Calculated properties

formula; space group; case; functional; result; lab value
CoSn(BO3)2; R-3; -; r²SCAN+U; magnetic moment 0.30 μB per atom; saturation moment per atom 0.213 μB (powder, in a saturating field, 1.8 K, saturation magnetization in fields up to 14 T)
Pd4Cu5Si; P-1; -; DFT (r2SCAN); "reflectance (450 nm) 55 %; reflectance (550 nm) 61 %; reflectance (633 nm) 64 %; reflectance (650 nm) 65 %"; -
K3Li(SeO3)2; P-3m1; -; DFT (r2SCAN); "field gradient Vzz (Li) 0.00 ×10²¹ V/m²; field gradient Vzz (Se) -32.4 ×10²¹ V/m²; field gradient's asymmetry (Se) 0.00; field gradient Vzz (O) 13.9 ×10²¹ V/m²; field gradient's asymmetry (O) 0.10; quadrupole coupling size (O) 8.61 MHz"; -
junction between GaP and GaAs1−xPx (x = 0.8125) on a (001) AlP substrate; -; -; HSE06 + SOC; "electron barrier from the first layer into the second 0.0675 eV; hole barrier from the first layer into the second -0.117 eV; calculated first layer's gap 2.15 eV; calculated second layer's gap 2.10 eV"; -
Y4AuAsTe2; P2/m; -; r²SCAN+rVV10; "field gradient Vzz (As) 1.34 ×10²¹ V/m²; field gradient's asymmetry (As) 0.04; quadrupole coupling size (As) 10.1 MHz; highest NQR line (As) 5.04 MHz"; -
SrCuO2; Cmcm; +1.2% shear strain between [010] and [001]; SG4; "density of states within about 0.2 eV of the Fermi level 0.173 states/eV per atom; energy relative to the unstrained cell 0.460 meV/atom; shear stress 0.868 GPa"; -
YB6; Pm-3m; -; rVV10; "longitudinal speed of sound 8.64 km/s; transverse speed of sound 4.59 km/s; Debye temperature 646 K"; Debye temperature 570 K (diffraction, x-ray)
LaFeAl5; P4/mmm; -; DFT (r2SCAN); volume 19.0 Å³ per atom; -